Compound; Space group; System; Functional; Remark; Result; expt.
BaCu2Si; R-3m; -; DFT (r2SCAN); -; "nearest neighbours (Cu–Si) 2.43 Å; nearest neighbours (Ba–Cu) 3.16 Å"; -
Ca4Zr3O10(001) surface; No. 61; -; DFT (r2SCAN); -; surface ionization energy 4.9 eV; -
KBiW2O8; No. 15; temperature: 600 K; DFT (r2SCAN); -; "frequency below which heat is carried (50%) 81 cm-1; frequency below which heat is carried (90%) 712 cm-1"; -
FrAgCu2Te2; No. 12; -; DFT (r2SCAN); -; mean distance from Te to its 3 nearest neighbours 2.542 Å; -
Sr2Pt4Ge3Si; No. 115; -; DFT (r2SCAN); -; "reflectance (450 nm) 44 %; reflectance (550 nm) 60 %; reflectance (633 nm) 68 %; reflectance (650 nm) 68 %"; -
BiRhTe; P21/c; -; DFT (r2SCAN); -; "plasma frequency 2.34 eV; rms Fermi velocity 4.76 ×10⁵ m/s; resistivity times mean free path 44.3 ×10⁻¹⁶ Ω m²; lowest plasma frequency 2.03 eV; highest plasma frequency 2.54 eV; resistivity times mean free path along best axis 38.5 ×10⁻¹⁶ Ω m²"; -
In4SbAs3; No. 215; -; r2SCAN+rVV10; -; "density 5.63 g/cm³; energy above competing phases 18 meV/atom; cohesive energy 3.12 eV/atom; states at Fermi level 0.00 per eV per atom"; -
RbLiMgBr4; No. 11; -; r2SCAN+rVV10; -; "energy above hull 67 meV/atom; cohesive energy 3.21 eV/atom; density 3.39 g/cm³"; -
In4P3As(11-20) surface; No. 160; film thickness 10.5 Å; HSE12; doubtful: it includes the strain energy of another functional's geometry; surface energy 0.7 J/m²; -
La5Sb2Te(001) surface; No. 123; -; RPBE; on the La side of (001), next to La and Sb; energy of N2's fragments side by side in RPBE -2.40 eV; -
Ba2ZrTiO6; No. 225; aluminum incorporated on the titanium sublattice; r2SCAN with HSE06 band edges; -; "transition level above valence band (0/-1) 0.59 eV; transition level below conduction band (0/-1) 3.28 eV"; -
Ba3Ag4Au2; No. 12; -; DFT (r2SCAN); -; "nearest neighbours (Ag–Ag) 2.77 Å; nearest neighbours (Ag–Au) 2.80 Å; nearest neighbours (Ba–Au) 3.51 Å"; -
In2PSb; No. 122; -; MACE-MPA-0 (machine-learned potential); -; "shear modulus (Hill average) 19.38 GPa; Young's modulus (Hill average) 51.34 GPa; elastic constant C11 64.02 GPa; elastic constant C12 41.29 GPa; elastic constant C13 40.99 GPa; elastic constant C33 63.96 GPa"; -
Ag3CrO4F; No. 215; -; DFT (r2SCAN); -; "highest NQR line (O) 0.432 MHz; field gradient Vzz (F) 0.00 ×10²¹ V/m²"; -
L12 VRh3(110) deposited on rhombohedral Bi2Se3(0001); -; -; r2SCAN+rVV10; -; "shortest distance across 2.46 Å; interface dipole -0.74 eV"; -
HfCl3; No. 193; -; r2SCAN+rVV10; -; "daylight through a 10 nm film 98 %; width of hyperbolic range 2.21 eV; mean interband ε2 from 800 to 2500 nm 0.20"; -
CrBr3; No. 148; -; hybrid DFT (HSE06); -; computed band gap 3.0 eV; optical gap 1.68 eV (4.2 K, optical absorption)
YFe4Si2; No. 58; double counting: fixed, bands: r2scan, kelvin: 600; r2SCAN+DMFT at 600 K with a fixed double counting, paramagnetic; -; "paramagnet's gap by DMFT 0.0 eV; paramagnet's largest lasting local moment along one axis by DMFT 0.67 μB; largest instantaneous local moment along one axis by DMFT 1.87 μB"; -
SrO2; No. 15; nitrogen incorporated on the oxygen sublattice; r2SCAN with HSE06 band edges; -; "unpaired electrons (charge +1) 0.00; unpaired electrons (charge 0) 1; unpaired electrons (charge -1) 0.00"; -
InGaAlAs3; P3m1; -3% uniaxial strain along [0001]; PBEsol+D3(BJ); -; "energy relative to the unstrained cell 8.077 meV/atom; uniaxial stress, positive in tension -3.494 GPa"; -
Ta5Sn; Cmmm; -; DFT (r2SCAN); -; computed band gap with spin-orbit coupling 0.00 eV; -
FeAlGe; I4mm; -; DFT (r2SCAN); -; net moment 0.0 μB per atom; -
In2AlP2As; No. 156; under biaxial strain of -4.5% in the (0001) plane; DFT (r2SCAN); -; "lowest optical phonon at the zone centre (negative if imaginary) 48.40 cm⁻¹; mean lattice thermal conductivity at 300 K 32.52 W/(m K); lattice thermal conductivity across the c axis at 300 K 33.72 W/(m K); lattice thermal conductivity along the c axis at 300 K 30.12 W/(m K); mean lattice thermal conductivity at 300 K with a single isotope of each element 32.62 W/(m K)"; -
MgBe2Te3; No. 9; fluorine incorporated on the tellurium sublattice, Wyckoff 4a (0.36, 0.4, 0.1), at the chemical potential limit that most favors the defect; r2SCAN+rVV10 with HSE06 band edges; -; "formation energy with Fermi level at valence band top (charge +1) 0.61 eV; formation energy with Fermi level at valence band top (charge 0) 2.56 eV; formation energy with Fermi level at valence band top (charge -1) 4.32 eV"; -